At the DFT (r2SCAN) level, Cu4La (I-4m2) shows a nearest neighbours (Cu–Cu) of 2.41 Å and a nearest neighbours (La–Cu) of 2.93 Å. According to revPBE0, Te substituting for Cl in K2OsO2Cl4 (I4/mmm) (1 in 16) has a calculated widest gap near the Fermi level of 2.495 eV, a calculated gap between filled and empty levels of 2.495 eV, a net spin moment of the cell of 1 μB and a largest spin moment on one atom of 0.583 μB. According to r²SCAN+rVV10, SrYAgSe3 (P21/m) (at 600 K) has a frequency below which heat is carried (50%) of 31 cm-1 and a frequency below which heat is carried (90%) of 123 cm-1. At the hybrid DFT (HSE06) level, C31H32BrN3O3 (P1) shows a calculated band gap of 3.9 eV. At the r²SCAN+rVV10 level, Ni2SbTe2 (P63/mmc) shows a quadrupole coupling size (Sb) of 231 MHz and a highest NQR line (Sb) of 69.2 MHz. At the r²SCAN+U+rVV10 level, Cl6CuU (C2/m) shows an energy above hull of 15 meV/atom, a density of 4.26 g/cm³ and a formation energy with spin-orbit coupling of -1.620 eV/atom. According to r²SCAN+DMFT at 600 K with a fixed double counting, Hg6S6TiV2 (R-3) (double counting: fixed, bands: r2scan, kelvin: 600) has a magnetic ions' share of the states at the poorer edge of the gap by DMFT, taken as 0 if there is no gap or a wide band sets it of 0.00 %. At the r²SCAN+rVV10 level, C28H26Cu2N6S4 (P-1) shows a nearest neighbours (H–C) of 1.08 Å, a nearest neighbours (N–C) of 1.17 Å, a nearest neighbours (C–C) of 1.36 Å, a nearest neighbours (C–S) of 1.64 Å and a nearest neighbours (N–Cu) of 1.92 Å. According to DFT (r2SCAN), Pt2TiZn (I4/mmm) has a colour CIELAB (L*) of 79, a colour CIELAB (a*) of -2, a colour CIELAB (b*) of 3 and a colour CIELAB (C*) of 4. According to r²SCAN+U, pyrochlore Mn2O7Sc2 has a site moments (Mn) of 2.64 μB. At the DFT (r2SCAN) level, Ba2AgGa (P4/mmm) shows an absorption of a small sphere in water (400 to 700 nm) of 31 μm²/μm³ and an absorption of a small sphere in water (700 to 1350 nm) of 7.2 μm²/μm³. Experiment gives AuCN (P6mm) a highest zone-centre phonon of 2236 cm⁻¹ (powder, infrared spectroscopy). At the PET-MAD-S 1.6+D3(BJ) (machine-learned potential) level, AuCN (R3m) (remark: without LO-TO splitting) shows a highest zone-center phonon frequency of 2058 cm-1. At the DFT (r2SCAN) level, Fe2P2Zr (I4/mmm) shows a mean interband ε2 from 800 to 2500 nm of 32. According to DFT (r2SCAN), Au2BaMg2Sn2 (R-3m) has an absorption of a small sphere in water (400 to 700 nm) of 11 μm²/μm³ and an absorption of a small sphere in water (700 to 1350 nm) of 7.1 μm²/μm³. According to DFT (r2SCAN), manganese in titanium at 400 K has a free energy of segregation to grain boundaries of -0.153 eV, a segregation energy at the deepest site of -0.250 eV and a volume added per dissolved atom of -2.572 Å³. At the DFT (r2SCAN) level, Zr6NbRh2 (C2/m) shows a mean Bader charge (Zr) of 0.78 e, a mean Bader charge (Nb) of -1.11 e and a mean Bader charge (Rh) of -1.79 e.